At the DFT-r2SCAN level, InIr$_2$SbTa$_2$ (I$\bar{4}$2d) (at 300 K) shows a phonon thermal conductivity (κ$_{ph}$) of 16 W/m-K, a phonon thermal conductivity of the isotopically pure crystal of 16 W/m-K, a κ$_{lat}$ (grain size 100 nm) of 8.8 W/m-K, a lattice component of thermal diffusivity of 8.1 mm²/s, a ρc_v of 2.00 MJ/(m³ K) and a C$_v$-weighted anharmonic phonon linewidth as % of frequency of 0.35.

According to DFT-r2SCAN, the (001) surface of PrOs4B4 (P42/n) (ending in Os2B2 over Pr) has a surface energy γ of 3.00 J/m².

According to DFT-r2SCAN, BaLa3Au4 (Pm) has a shear modulus of 16.3 GPa, a Young modulus of 44.7 GPa, a Poisson's ratio σ of 0.38, a volumetric mass density of 9.68 g/cm3, an incompressibility K of 59.6 GPa and an A^U of 0.28.

According to DFT-r2SCAN, Si$_{0.42}$N$_{0.53}$O$_{0.05}$ glass (mass density 2.909 g cm⁻³) (remark: a learned potential made the glass) has a low-frequency dielectric constant of 8.44.

At the DFT-r2SCAN level, ordered Ag$_3$In$_{0.5}$Ga$_{0.5}$ (P4/mmm) shows an imaginary part of the interband dielectric function at 0.5 eV of 36, an imaginary part of the interband dielectric function at 0.75 eV of 26, an imaginary part of the interband dielectric function at 1 eV of 28, an imaginary part of the interband dielectric function at 1.25 eV of 24, an imaginary part of the interband dielectric function at 1.5 eV of 14 and an imaginary part of the interband dielectric function at 2 eV of 5.6.

At the DFT-HSE06 level, bilayer manganite LaMn$_2$O$_7$Sr$_2$ shows a largest sphere-integrated Mn moment magnitude of 3.06 μ_B. Measurements on it find an ordered moment of 2.63 μB (bilayer Ruddlesden-Popper, tetragonal, type-A AFM, for Mn, 20 K, single crystal neutron diffraction).

At the r2SCAN+rVV10 shifted to the HSE06 gap level, iodyl disulfate (Pna2$_1$) shows a threshold energy for direct absorption of 1 per micrometer of 4.39 eV, a computed onset energy in excess of the band gap E$_g$ of 0.03 eV, a threshold energy for direct absorption of 10 per micrometer of 4.50 eV, an absorption coefficient at 589 nm from direct transitions of 0.00 per μm and a photovoltaic efficiency limit of a 0.5 μm film from direct optical transitions of 0.0 %.

At the DFT-PBEsol level, Ag$_3$Cu$_2$Zr (Imm2) shows a near-Fermi-level density of states (DOS, window half-width ≈ 0.4 eV) of 0.492 states/eV per atom.

According to DFT-r2SCAN, Al$_2$Ir$_2$Mg (P4/mbm) has a free-carrier plasma frequency of 5.35 eV, an rms electron group velocity at E$_F$ of 8.07 ×10⁵ m/s, a ρλ of 14.3 ×10⁻¹⁶ Ω m², a minimum unscreened plasma frequency of 4.73 eV, an ω$_p$,max of 5.64 eV and a figure of merit ρλ along the optimal transport axis of 13.5 ×10⁻¹⁶ Ω m².

At the DFT-HSE06 level, a (01$\bar{1}$5) slab of C$_{18}$H$_6$Ca$_3$O$_{12}$ (R$\bar{3}$) (terminated by O (out of CO$_3$), with CO$_2$ (out of CO$_3$), H and HC$_3$O beneath, from the bulk band edges) shows a surface EA of 3.31 eV.

According to DFT-r2SCAN, CuGa$_4$ (Cmcm) has a shear modulus of 23.2 GPa, a Young modulus of 63.1 GPa, a Poisson's ratio σ of 0.36, a volumetric mass density of 6.71 g/cm3, an incompressibility K of 74.4 GPa and an A^U of 1.5.

At the optB86b-vdW level, a (110) slab of Pt$_2$SrZr (P4/mmm) (12.0 Å film) (remark: doubtful: it includes the strain energy of another functional's geometry) shows a surface energy γ of 1.11 J/m².

At the DFT-r2SCAN level, CuInMn$_2$S$_4$ (I$\bar{4}$2m) shows a computed energy gap of 1.53 eV.

According to DFT-r2SCAN, IrPdIn2 (P4/mmm) has an imaginary part of the interband dielectric function at 3 eV of 11 and an imaginary part of the interband dielectric function at 5 eV of 9.9.

At the DFT-HSE06 level, AlSb$_2$Tl (I$\bar{4}$2d) shows a minimum optical phonon frequency ω$_{min}$ at the Γ point (imaginary modes negative) of 35.90 cm-1.

At the Boltzmann equation in r2SCAN level, Bi$_2$CaO$_6$ (P$\bar{3}$1m) shows a fractional contribution of intermode tunnelling to κ$_{ph}$ at T = 300 K from the phonon Boltzmann equation in r2SCAN of 3.04 %, a lattice thermal conductivity anisotropy κ$_{max}$/κ$_{min}$ at 300 K (r2SCAN) of 2.21, a lowest directional κ$_L$ at 300 K (r2SCAN) of 3.73 W/m-K, a mean phonon Γ/ω (r2SCAN, 300 K) of 1.5 % and a directionally averaged lattice thermal conductivity κ$_L$ at 300 K from the r2SCAN phonon BTE of 6.72 W/m-K.

According to DFT-HSE06, Au$_2$K$_2$NpTe$_4$ (C2/m) has a computed energy gap of 0.00 eV.

At the r2SCAN+U level, Ag$_2$F$_6$NiZn (P$\bar{1}$) shows an antiferromagnetic ordering temperature of 3.2 K, a mean-field transition temperature T$_{MF}$ of 5.3 K, a Curie–Weiss θ of -11 K, a spin wave (SW) bandwidth W$_{SW}$ of 2.1 meV, a maximum magnon velocity of 1.3 km/s and a magnon velocity (minimum) of 0.45 km/s.

At the r2SCAN+rVV10 level, Ag$_3$Cl$_8$Mg (C2/m) shows a density of electronic states at ε$_F$ of 0.38 per eV per atom.

According to r2SCAN, intrinsic part, bands filled at 300 K, Cu$_7$Ni$_2$Te$_{12}$ (P$\bar{3}$1m) has an intrinsic spin Hall conductivity calculated with r²SCAN of 198 ħ/e S/cm.

At the DFT-r2SCAN level, Al$_3$PdRu$_2$ (P4/mmm) shows a resistivity–mean free path product along the worst axis of 26.3 ×10⁻¹⁶ Ω m².

At the DFT-r2SCAN level, Cr$_7$Mo (I4/mmm) (-1% biaxial strain in the (001) plane) (remark: without LO-TO splitting) shows an ω$_{max}$(Γ) of 333 cm-1.

At the r2SCAN+rVV10 level, Cu$_3$Sb$_4$Ti$_3$ (P3m1) shows a volumetric mass density of 6.98 g/cm3, a signed distance to the hull of all other phases (positive above) of 46 meV atom⁻¹, a cohesion energy of 4.15 eV atom⁻¹ and a D(E$_F$) of 0.57 per eV per atom.

According to r2SCAN+rVV10, C2H8AsNO3 (P21) has a ΔE(VB1–VB2) of 0.00 eV.

At the r2SCAN+rVV10 level, AgAs$_2$F$_{12}$ (P$\bar{1}$) shows an electron effective mass at 2° from the b axis of 5.2 m_e and an electron mass in a direction 28° away from the perpendicular to the b–c plane of 44 m_e.

According to DFT-r2SCAN, MgAl3SiAs5 (C2221) has a computed energy gap of 1.72 eV.

At the r2SCAN+rVV10 level, a cubic ZnS(110)/CaTiO$_3$(010) stack, lattice match 4 shows an interfacial work of separation of 0.779 J/m², a shortest distance across the interface of 2.06 Å and an interfacial dipole of 1.14 eV.

At the r2SCAN+U+rVV10 level, Cl$_6$CsMnSb (P312) shows a net magnetization of 0.56 μ_B/atom.

At the DFT-r2SCAN level, Au$_2$Ni$_4$Si$_7$ (C2/m) shows a Ni-3d N(E$_F$) per eV per Ni atom of 0.12, an Au-5d N(E$_F$) per eV per Au atom of 0.045 and a Si-3p N(E$_F$) per eV per Si atom of 0.12.

According to EAM (force field), AgAl$_6$Cu (P4/mmm) (remark: without LO-TO splitting) has an ω$_{max}$(Γ) of 286 cm-1.

At the r2SCAN+U level, MgMnO$_7$P$_2$ (C2) shows a shear modulus of 59.0 GPa, a Young modulus of 153 GPa, a Poisson's ratio σ of 0.30, a volumetric mass density of 3.47 g/cm3, an incompressibility K of 124 GPa and an A^U of 0.98.

According to DFT-r2SCAN, O$_6$PtTaZn (P4$_2$nm) has an EFG tensor eigenvalue V$_{zz}$ for Zn of 1.95 ×10²¹ V/m², an asymmetry parameter η of the Zn EFG tensor of 0.79, a magnitude of C$_Q$(Zn) of 5.75 MHz, a highest Zn NQR frequency of 1.58 MHz, an EFG tensor eigenvalue V$_{zz}$ for Ta of 10.8 ×10²¹ V/m² and an asymmetry parameter η of the Ta EFG tensor of 0.42.